Calculated properties

| Compound | Symmetry | Case | Method | Result | measured |
|---|---|---|---|---|---|
| cubic K<sub>3</sub>TeF | Pm-3m | - | HSE06 | theoretical smallest valence-to-conduction band separation at the same k-point 3.37 eV | - |
| B2 RuGa | - | under 6 GPa | PET-MAD-S 1.6 (machine-learned potential) | atomic volume 13 Å^3/atom | RuGa (Pm-3m) at ambient pressure: volume = 13.64 Å³/atom (diffraction) |
| tetragonal Rb<sub>4</sub>NaCr<sub>3</sub>F<sub>12</sub> | I4<sub>1</sub>md | - | r2SCAN+U | maximal altermagnetic spin-splitting energy 0.26 eV; average altermagnetic (AM) splitting of opposite-spin bands 0.082 eV; E(lowest non-altermagnetic order) − E(lowest altermagnetic order) 2.3 meV per magnetic atom | - |
| hexagonal La<sub>3</sub>Y<sub>3</sub>ScPd<sub>3</sub> | P6<sub>3</sub>mc | - | GGA-PBE | E<sub>form</sub> -0.5 eV atom⁻¹ | - |
| monoclinic HfSn<sub>2</sub>O<sub>6</sub> | P2 | - | r²SCAN | theoretical smallest valence-to-conduction band separation at the same k-point 3.34 eV | - |
| WMoS4 | P-6m2 | -1% biaxial strain in the (0001) plane | HSE06 | theoretical minimum direct energy gap 2.280 eV | unstrained WMoS4 (alloy, P63/mmc): smallest direct gap = 1.92 eV (80 K, reflectance) |
| KSiBO4 | C2 | - | r²SCAN | volumetric mass density 2.81 g/cc; energy relative to the most stable decomposition products 13 meV/atom; E<sub>coh</sub> 6.02 eV atom⁻¹ | - |
| cubic LiMgAgSn | F-43m | - | PET-OMAD-S (machine-learned potential) | lowest Γ-point phonon frequency excluding acoustic modes (imaginary reported as negative) 111.9 cm^-1 | - |